Computed values

crystal & symmetry & method & remark & formation energy from the elements [eV/atom] & expt. \\
\hline
orthorhombic SnTe & Pnma & r²SCAN+rVV10 & - & -0.28 & SnTe (Fm-3m): formation enthalpy = -15.04 kcal/mol, or -0.3261 eV/atom \\
YTa3N6 & P21/m & r²SCAN & - & -1.38 & - \\
monoclinic KSbOSe & Cc & r²SCAN+rVV10 & - & -1.23 & - \\
cubic SrTl & Pm3̄m & PET-OMAD-S (machine-learned potential) & - & -0.47 & - \\
monoclinic Mg₂ScWO₆ & C2/m & GGA-PBEsol & - & -2.63 & - \\
rhombohedral Sn₄Se₃S & R3m & HSE & - & -0.39 & - \\
orthorhombic ThZr₃Ni₂ & Fmm2 & r²SCAN & - & -0.28 & - \\
monoclinic Rh₂Pd₄Pt₅ & C2/m & r²SCAN & - & -0.02 & - \\
tetragonal MnSnGeO₆ & P4₂nm & r²SCAN+U & - & -1.87 & - \\
rhombohedral InNi₄Ga₃ & R3̄m & MACE-MPA-0 (machine-learned potential) & - & -0.28 & - \\
monoclinic C₁₄H₁₈N₄ & Pc & r²SCAN+rVV10 & - & -0.03 & - \\
orthorhombic TaNbRh₆Co₆Al₂ & Imm2 & MACE-MPA-0 (machine-learned potential) & - & -0.31 & - \\
monoclinic Ca₆Au₂Sn₇ & C2/m & r²SCAN & - & -0.70 & - \\
monoclinic Cs₃RbCu₂AsP & Pm & vdW-DF2 & - & -0.53 & - \\
monoclinic BaSn₂Cl₆ & C2/m & r²SCAN+rVV10 & - & -1.77 & - \\
trigonal Hg₄OTe₃ & P3m1 & GGA-PBEsol & - & -0.04 & - \\
cubic BeSc₂S₄ & Fd3̄m & r²SCAN+rVV10 & - & -1.86 & - \\
monoclinic Li₃SmY₂Se₆ & C2/m & r²SCAN & - & -1.95 & - \\
tetragonal CoPd₂ & I4/mmm & r²SCAN & - & -0.03 & - \\
tetragonal TiPd₃ & I4/mmm & PET-OMAD-S (machine-learned potential) & - & -0.65 & TiPd3 (P63/mmc): formation enthalpy = -260 kJ/mol \\
Hf6BBi2 & P-62m & r²SCAN & - & -0.32 & - \\
orthorhombic RbCuCdSe₂ & Cmme & r²SCAN+rVV10 & - & -0.78 & - \\
orthorhombic Mg₄TiIn & Amm2 & GGA-PBEsol & - & 0.07 & - \\
monoclinic Cu₂ZnGeS₃Te & Cm & SCAN & doubtful: it includes the strain energy of another functional's geometry & -0.43 & - \\
Tl2AsHSe4 & P1 & r²SCAN+rVV10 & - & -0.21 & - \\
CrFe2Al & P4/mmm & PET-OMat-S (machine-learned potential) & - & -0.16 & - \\
tetragonal Cs₂MgTe₂ & P4₂/mcm & r²SCAN+rVV10 & - & -1.25 & - \\
TlLa2IO8 & C2/m & r²SCAN & - & -1.88 & - \\
β-MnTe₂O₅ & - & r²SCAN+U & - & -1.43 & - \\
MgAl4 & I4/m & r²SCAN & - & 0.02 & - \\
Mn2InAl & P4/mmm & AM05 & doubtful: it includes the strain energy of another functional's geometry & 0.05 & - \\
Ag2Br2Cl & C2/c & r²SCAN+rVV10 & - & -0.46 & - \\